Calculated properties

compound & space group & system & theory & result & expt. \\
\hline
spinel ZnGa₂O₄ & Fd3̄m & temperature: 300 & HSE06 hybrid DFT & lattice contribution to the thermal conductivity at 300 K, maximum over all directions (Boltzmann transport, HSE06) 23.40 W/mK; κL,avg (300 K, isotopically pure, BTE, HSE06) 23.84 W/mK; relative contribution of four-phonon processes to the scattering of heat-carrying modes at 300 K, from the Boltzmann transport equation with HSE06 3.7 %; cutoff MFP giving half of the total lattice thermal conductivity at 300 K by the BTE with the HSE06 hybrid functional 182.5 nm; aa component of the lattice thermal conductivity tensor at 300 K (phonon Boltzmann equation, DFT-HSE06) 23.40 W/mK; lattice thermal conductivity along the b axis at 300 K from the Boltzmann transport equation with HSE06 23.40 W/mK & thermal conductivity = 22.1 W/(m K) (single crystal, 295 K, laser flash diffusivity) \\
KTlRuCl₆ & C2 & - & r²SCAN+rVV10 & minimum Ru–Cl interatomic distance 2.33 Å; minimum Tl–Cl interatomic distance 3.00 Å; minimum K–Cl interatomic distance 3.07 Å & - \\
MoPt₈ & I4/mmm & - & DFT (PBEsol) & mean atomic volume 15.0 A^3/atom & - \\
BiNbO₄ & C2/c & - & r2SCAN meta-GGA & minimum Nb–O interatomic distance 1.87 Å; minimum Bi–O interatomic distance 2.37 Å & - \\